HfTa2VC2 [Pm] by DFT-r2SCAN → volume per atom 13.7 Å^3/atom
CsGa3Sb4 (cesium gallium antimonide) [C222] by r2SCAN+rVV10 → volume per atom 32.5 Å^3/atom
GaTe [I4/mcm] by r2SCAN+rVV10 → volume per atom 27.7 Å^3/atom [experimental value: GaTe (C2/m): volume 29.94 Å³/atom (diffraction)]
Ca2CuAu3Ge4 (calcium copper gold germanide) [P-4m2] by DFT-r2SCAN → volume per atom 19.8 Å^3/atom
Y6Rh2AlIn5Ge4 [Amm2] by PET-OMAD-S (machine-learned potential) → volume per atom 21.0 Å^3/atom
intermetallic Au5In [P4/mmm] by rMS-RPBEl → volume per atom 18.0 Å^3/atom
HfNb2MoC4 (hafnium niobium molybdenum carbide) [P2/m] by DFT-PBEsol → volume per atom 11.0 Å^3/atom
intermetallic ScAuAg [I4mm] by OFR2 → volume per atom 18.0 Å^3/atom